Calculations on Cs$_2$PdSb$_2$ in Cmcm, #63 with HSEsol yield a mean atomic volume of 38.1 A^3/atom.
With DFT (PBEsol), we obtain for TiAu$_2$Al in Fm-3m, #225 (on the lattice of ScAu2Al) an average DOS within approximately ±0.2 eV of the Fermi level of 0.613 states/eV per atom.
With r2SCAN meta-GGA, we obtain for Pd$_6$In$_2$B in P-62m, #189 a crystal density of 10.70 g/cm^3, a cohesive energy E$_c$ of 4.35 eV/atom and a DOS at E$_F$ of 0.40 per eV per atom.
Calculations on Cs$_2$AuSbCl$_6$ in Fm-3m, #225 with r2SCAN meta-GGA yield an E$_f$ of -1.37 eV/atom.
With DFT (PBEsol), we obtain for HfZrCO in P3m1, #156 (on the lattice of HfZrCN) a phonon-limited basal-plane resistivity at 300 K of 57.93 micro-ohm cm, a 300 K lattice-scattering resistivity along c of 25.41 micro-ohm cm, an EPC constant λ of 0.447 and an electronic MFP λ$_e$ (T = 300 K) of 6.319 nm.
With r2SCAN meta-GGA, we obtain for rock-salt HfN in Fm-3m (-0.8% uniaxial strain along [110]) a mean atomic volume of 11.5 A^3/atom. As measured, unstrained HfN (Fm-3m) has a volume of 11.53 Å³/atom (diffraction).
With DFT (PBEsol), we obtain for CoAsS (cobalt sulfarsenide) in P2$_1$3, #198 a mean atomic volume of 13.9 A^3/atom. When CoAsS (Pca21) is measured, the volume is 14.51 Å³/atom (diffraction).
With r2SCAN meta-GGA, we obtain for NpCl4 in I41/amd a modulus of elasticity in shear of 16 GPa and a tensile modulus of 42 GPa.
Calculations on Tl$_2$PbP$_4$O$_{12}$ in I-4, #82 with r2SCAN meta-GGA yield a mean atomic volume of 15.7 A^3/atom.
Calculations on Heusler MgNi$_2$Sb with DFT (PBEsol) (remark: doubtful: differences from other cells or methods may come from unequal k-meshes, smearings or other settings) yield a lowest zone-center optical phonon frequency (negative if imaginary) of 109.4 cm^-1.
With r2SCAN meta-GGA, we obtain for BaTe2O7 in Imma a crystal density of 5.39 g/cm^3, an energy above the lowest-energy combination of other phases of 119 meV atom⁻¹ and a cohesive energy E$_c$ of 4.08 eV/atom.
With r2SCAN meta-GGA, we obtain for Pb(SCN)2 in Pm a crystal density of 3.54 g/cm^3, an energy above the lowest-energy combination of other phases of 285 meV atom⁻¹ and a cohesive energy E$_c$ of 4.70 eV/atom. Measurements on Pb(SCN)2 (monoclinic, C2/c) find a density of 3.82 g/cm³.
Calculations on KHoIn7 in P4/mmm with r2SCAN meta-GGA yield a crystal density of 6.66 g/cm^3, an energy above the lowest-energy combination of other phases of 64 meV atom⁻¹ and a DOS at E$_F$ of 0.37 per eV per atom.
Calculations on Rb$_9$Ni$_8$O$_{17}$ in Cm, #8 with r2SCAN+U yield a crystal density of 3.67 g/cm^3, an energy above the lowest-energy combination of other phases of 25 meV atom⁻¹ and a DOS at E$_F$ of 0.21 per eV per atom.
With PBE+U, we obtain for Ba$_2$MnReO$_6$ in R-3m, #166 a mean atomic volume of 14.8 A^3/atom.
With HSE06 hybrid DFT, we obtain for CsSnF$_3$ (cesium tin fluoride) in R3m, #160 a computed smallest direct band-gap energy E$_g$,dir of 3.95 eV.